DFT-HSE06 predicts that Rb4GaBr7 (C2) has a computed energy band gap of 3.74 eV.

r2SCAN+D3(BJ) gives Ti4RhIn (P4/mmm) a computed energy band gap of 0.00 eV.

DFT-HSE06 gives FrLi(NH$_{2}$)$_{2}$ (No. 180) a computed energy band gap of 3.19 eV.

DFT-r2SCAN predicts that Tm$_{5}$Ir$_{4}$Si$_{10}$ (No. 127) (remark: 4f levels left out) has a computed energy band gap of 0.00 eV.

r2SCAN+U predicts that PbCrReO$_{6}$ (No. 149) has a computed energy band gap of 1.22 eV.

DFT-r2SCAN gives Sn$_{2}$HfO$_{4}$ (No. 135) a computed energy band gap of 2.22 eV.

DFT (LDA) gives BaAgGe (P-6m2) a computed energy band gap of 0.00 eV.

DFT-PBEsol gives SrAl$_{2}$ZrO$_{6}$ (No. 155) (with the lattice vectors of BaAl$_{2}$ZrO$_{6}$) a computed energy band gap of 3.45 eV.

DFT-HSE06 predicts that YSc$_{2}$Au$_{3}$ (No. 123) has a computed energy band gap of 0.00 eV.

DFT-HSE06 gives KLaVS$_{4}$ (No. 2) a computed energy band gap of 1.74 eV.

CAM-B3LYP gives InSb$_{2}$S$_{4}$Cl (No. 12) (r2SCAN+rVV10 optimized structure) a computed energy band gap of 4.72 eV. In the lab, InSb2S4Cl (C2/m) shows a band gap of 1.8 eV (UV-vis diffuse reflectance).

DD-r2SCANH with spin-orbit coupling gives Ga4GeSb2Te (I-42m) a computed energy band gap of 0.57 eV.

PBEsol+DMFT gives A15 Cr$_{3}$Pt a computed energy band gap of 0.00 eV.

DFT-HSE06 gives layered antiperovskite Li7O2Br3 (I4/mmm) a computed energy band gap of 5.93 eV.

DFT-HSE06 predicts that Mo$_{3}$N$_{2}$ (No. 167) has a computed energy band gap of 0.00 eV.

DFT-r2SCAN gives Ta$_{14}$WRu (No. 65) a computed energy band gap of 0.00 eV.

DFT-HSE06 gives Ca$_{9}$CdO$_{10}$ (No. 12) a computed energy band gap of 5.09 eV.

DFT-HSE06 gives RbAgTc$_{2}$O$_{8}$ (No. 12) a computed energy band gap of 3.25 eV.

DFT-HSE06 gives SrAlB$_{3}$O$_{6}$F$_{2}$ (No. 14) a computed energy band gap of 7.84 eV.

DFT-HSE06 predicts that NbPS (No. 71) has a computed energy band gap of 0.00 eV. In the lab, it shows a band gap of 0 eV (a metal, no gap).

DD-r2SCANH predicts that Ge$_{10}$H$_{16}$O$_{5}$ (No. 1) (pressurized to 2 GPa) has a computed energy band gap of 4.94 eV.

DFT-r2SCAN gives Na2SnTeO6 (P-31c) a computed energy band gap of 3.21 eV.

PBEsol+DMFT gives Zr$_{3}$Ti$_{3}$Ge$_{2}$As (No. 189) ((0001)-plane biaxial strain: -1%) a computed energy band gap of 0.00 eV.

PBEsol+DMFT predicts that Ti6Sn2O (P-3m1) has a computed energy band gap of 0.00 eV.